First-principles data

HoMn2O5 [Pbam] by r2SCAN+U → effective mass of electrons along the crystallographic c axis 1.7 m₀, electron effective mass along b 19 m₀, electron effective mass along a 27 m₀
Y4NiTe2Se [P2/m] by r2SCAN+rVV10 → electron occupation of the 5p subshell per tellurium atom 4.6, tellurium 5p band centre (filled states only, Fermi level at zero) -3.81 eV, electron occupation of the 4p subshell per selenium atom 4.6, selenium 4p band centre (filled states only, Fermi level at zero) -4.80 eV
C4H8N4 [P21/c] by r2SCAN+rVV10 → hull distance 200 meV atom⁻¹, atomisation energy per atom 4.35 eV atom⁻¹, ρ 1.40 g cm⁻³
YAgS2 [I41md] by DFT-HSE06 → theoretical electronic band gap 1.88 eV
Ta1−xCrx (x = 0.75) [Im-3m], configurationally random alloy by DFT-r2SCAN → mixing enthalpy 156.1 meV atom⁻¹, interaction parameter Ω 0.832 eV per shared site, ρ 9.79 g cm⁻³, (V − V_Vegard)/V_Vegard 1.0 %
Zn5In2S8 [I-4m2] by DFT-r2SCAN → bulk elastic modulus 59 GPa
GdTa3O9 [P21/m] by DFT-HSE06 → theoretical min. direct gap 5.05 eV
Sr2EuAl [P4mm] by DFT-HSE06 → bulk elastic modulus 18 GPa
Sr2Zn6Ge3 [P-62m] by DFT-r2SCAN → ρλ product along the least favorable axis 70.8 ×10⁻¹⁶ Ω m²
EuH2 (europium dihydride) [P63/mmc] by DFT-r2SCAN → L* 49, a* value 4, b* (CIELAB color) 15, C* 15
CO2 [Pa-3], at 2 GPa by PET-OMAD-S+D3(BJ) (machine-learned potential) → mean atomic volume 12.4 Å3/atom [experiment: CO2 (Pa-3) at ambient pressure: volume 14.82 Å³/atom (150 K, diffraction)]
Pt5Se4 (001)/Ca4As2O (001) contact by r2SCAN+rVV10 with HSE06 band edges (remark: this method failed a lab check: a barrier's change between two metals on one substrate) → ΦBn 1.29 eV, ΦBp 0.565 eV
NdMg2 [Fd-3m] by DFT-r2SCAN → D(EF) 0.94 per eV per atom
Cs4Fe3F10 [Cmce] by r2SCAN+U → hull distance 8 meV atom⁻¹, ρ 4.58 g cm⁻³
Al3BN2P2 [P-4m2], ε_biax = +1.6% in the (001) plane by DFT (LDA) → mean atomic volume 12.7 Å3/atom
brannerite-type cadmium metavanadate, native Cd interstitial, in the growth limit that most favours this defect by r2SCAN with HSE06 band edges (remark: further charges may be stable) → E_form at the VBM (q = +2) -2.01 eV, E_form at the VBM (q = +1) 0.46 eV, E_form at the VBM (q = 0) 3.19 eV
La2CrAl3 [P63/mmc] by MACE-MPA-0 (machine-learned potential) → formation energy per atom -0.28 eV atom⁻¹
YIr3Cu2 [P6/mmm] by DFT-r2SCAN → nearest-neighbour bond length d(Ir–Cu) 2.53 Å, nearest-neighbour bond length d(Y–Cu) 3.03 Å
Ag2In2GeSe6 [Cc], holes by r2SCAN+SOC (remark: The undoped crystal's own electrons and holes change the coefficient by 10 μV/K or more up to 10¹⁹ per cm³ at 900 K, and the second set's often at heavier doping and lower temperature too. Those values, of which some even have their sign reversed, hang on the gap, and on giving electrons and holes the same relaxation time. r2SCAN usually makes a gap too narrow. HSE06 gives these bands a gap of 1.34 eV) → thermopower S with 1e+18 carriers/cm³ at 300 K 518 μV K⁻¹, thermopower S with 1e+19 carriers/cm³ at 300 K 322 μV K⁻¹, thermopower S with 1e+20 carriers/cm³ at 300 K 151 μV K⁻¹, thermopower S with 1e+21 carriers/cm³ at 300 K 72 μV K⁻¹
D023-ZrGa3, (101)-oriented surface, terminated by half a plane of Ga over Ga, Ga and Zr by DFT-r2SCAN → outward relaxation of surface Ga atoms relative to the slab center -0.04 Å
ordered Ga1.5Al0.5O3 [P-1] by DFT-r2SCAN → peak center of the strongest Raman line 780 cm⁻¹, % of total integrated Raman intensity in the dominant peak 27, scattering efficiency of the most intense Raman band 38 ×10⁻⁹ per cm per sr, total Raman efficiency S_tot 140 ×10⁻⁹ per cm per sr, average electronic contribution to the dielectric constant 3.55
Sc4Mg3Bi [C2/m] by DFT-r2SCAN → slope of ln(magnetic moment) vs. ln(volume) 0.82, K 53.6 GPa
amorphous Co78Zr15B7 alloy by DFT-r2SCAN (remark: a learned potential made the glass; this method failed its lab check) → vibrational contribution to the thermal conductivity at 300 K 0.79 W m⁻¹ K⁻¹
Ta2Ni3Ir3 [Pmmm] by DFT-r2SCAN → theoretical band gap including spin-orbit coupling 0.00 eV
CsAgTiF6 [P312] by DFT-r2SCAN → electron density-of-states effective mass 14 m₀, CB effective density of states at 300 K 1.3e+21 per cm³, energy of the next conduction band above the lowest one 0.05 eV, hole effective mass mh* 32 m₀, hole DOS effective mass 30 m₀, Nv at 300 K 4.1e+21 per cm³
BiW2S4Cl2F [P1] by DFT-r2SCAN → mean atomic volume 23.2 Å3/atom
Ca2N2S [C2/c] by DFT-r2SCAN → hull distance 39 meV atom⁻¹, atomisation energy per atom 4.67 eV atom⁻¹, ρ 2.68 g cm⁻³
VRh3Al2 [P4/mmm] by DFT-r2SCAN → ⟨V_Bader⟩(V) 10.1 Å3, ⟨V_Bader⟩(Rh) 20.1 Å3, ⟨V_Bader⟩(Al) 4.9 Å3
PoO2 (111) covered by LaH2 (111) by r2SCAN+rVV10 → minimum atom–atom distance between film and substrate 2.48 Å
Mn2V3O8 [C2/m] by r2SCAN+U → electron density-of-states effective mass 8.3 m₀, CB effective density of states at 300 K 6e+20 per cm³, energy of the next same-spin conduction band above the lowest conduction band 0.22 eV, hole effective mass mh* 5.1 m₀, hole DOS effective mass 7.8 m₀, Nv at 300 K 5.5e+20 per cm³
rock-salt TiN [Fm-3m] by DFT-PBEsol → formation energy per atom -1.92 eV atom⁻¹ [experiment: formation enthalpy -80.5 kcal/mol (face-centred cubic)]
Sr2B6O11 [P2/c] by DFT-HSE06 → theoretical min. direct gap 6.92 eV